First-principles data

* tetragonal CaAu2Ga2 (P4/nmm): r2SCAN formation energy -0.60 eV/atom
* monoclinic Pb2VTcO6 (C2/m): r2SCAN linear response, Monte Carlo Néel temperature by linear response 435 K
* orthorhombic lead bromide iodide (PbIBr) (Pnma): r2SCAN+rVV10 largest Brillouin figure n⁷p²/ρv 4193.9 10⁻⁹ m² s/kg, change of the mean refractive index with pressure 103.38 10⁻³ per GPa, largest stress-optic coefficient 90.6 per TPa, largest acousto-optic figure of merit for longitudinal sound 596.65 10⁻¹⁵ s³/kg
* spinel MgRh2O4 (Fd-3m): r2SCAN net magnetic moment 0.00 μB/atom
* rock-salt barium sulphide, +0.75% biaxial strain parallel to (111): PBE0 calculated band gap 3.89 eV; vs lab value: unstrained BaS (Fm-3m): band gap = 4.0 eV
* (11-20)-oriented trigonal CdMgTe2 surface (P3m1), film thickness 4.6 Å: HSE06@PBE surface electron affinity 2.92 eV
* hexagonal Ti2CGe (P6_3/mmc), in the unit cell of Ti2CS: PBE calculated band gap 0.00 eV; vs lab value: unstrained Ti2CGe (P63/mmc): band gap = 0 eV (a metal, no gap)
* La2Yb (I4/mmm): r2SCAN volume 37.0 Å³/atom
* tetragonal sodium peroxide (Na2O2) (I-4m2): r2SCAN density 2.58 g/cm³, energy above competing phases 116 meV/atom, cohesive energy 3.04 eV/atom; vs lab value: Na2O2 (P-62m): density = 2.61 g/cm³
* BaSi (Cmcm): PBEsol (remark: doubtful) mean Fermi velocity 2.836 10⁵ m/s
* anatase (titania), +2% biaxial strain parallel to (001): HSE03 calculated smallest direct gap 3.608 eV; vs lab value: unstrained TiO2 (anatase, I41/amd): smallest direct gap = 3.5 eV
* orthorhombic TiBF (Cmcm): r2SCAN+rVV10 density 3.97 g/cm³, energy above competing phases 287 meV/atom, cohesive energy 5.96 eV/atom, states at Fermi level 0.16 per eV per atom
* zinc-blende ZnS (F-43m), at 7.5 GPa: PBEsol bulk modulus 112 GPa; vs lab value: ZnS (sphalerite, F-43m) at ambient pressure: bulk modulus = 77.1 GPa (298 K, adiabatic)
* monoclinic TiGe3Si2N8 (Pm), S_N defect (site 2 of 8), 1 of 24 replaced: SevenNet-0 (machine-learned potential) substitution energy 1.40 eV
* hexagonal LuTiVB6 (P-6m2): r2SCAN density 6.91 g/cm³, cohesive energy 6.49 eV/atom, states at Fermi level 0.14 per eV per atom
* rhombohedral boron nitride, freestanding sheet, 2-layer-thick film: LDA cleavage energy 0.16 J/m2
* (110)-oriented tetragonal BaSrO2 surface (P4/mmm), film thickness 5.4 Å: PET-OMAD-S (machine-learned potential) surface energy 0.37 J/m2
* monoclinic CsTl2GaF6 (Cm): HSE06 calculated least direct gap 5.76 eV, density 6.16 g/cm³, energy above competing phases 5 meV/atom
* orthorhombic K4NaAlS4 (I222): an estimate of Eu²⁺'s light (r2SCAN+U ΔSCF and a learned potential's force constants) estimated Stokes shift of Eu²⁺ 0.37 eV, estimated width of Eu²⁺'s emission band at 300 K 239 meV
* cubic NbWMoNi (F-43m): LDA bulk modulus 264 GPa
* rhombohedral Y2GeTe4 (R-3m): r2SCAN+rVV10 net magnetic moment 0.00 μB/atom
* La3S4 (I-43d): PBEsol, at 300 K with vibrations volume at 300 K with vibrations by PBEsol 23.11 Å³ per atom; vs lab value: volume = 23.76 Å³/atom (diffraction)
* wurtzite beryllia, Li_Be defect, biaxial ε∥ = +2.4% on (0001), 6.25% Li: PBE (remark: doubtful: the moment doesn't fit the electron count, so bands are partly filled on this k-mesh) net spin moment of the cell 0.864 μB, largest spin moment on one atom 0.180 μB
* tetragonal MnGa2 (I4/mmm): r2SCAN largest atomic moment 3.29 μB, magnetisation 0.84 T, size of the spin polarisation at Fermi level 12 %, lead of parallel spins over the best other order 54 meV per magnetic atom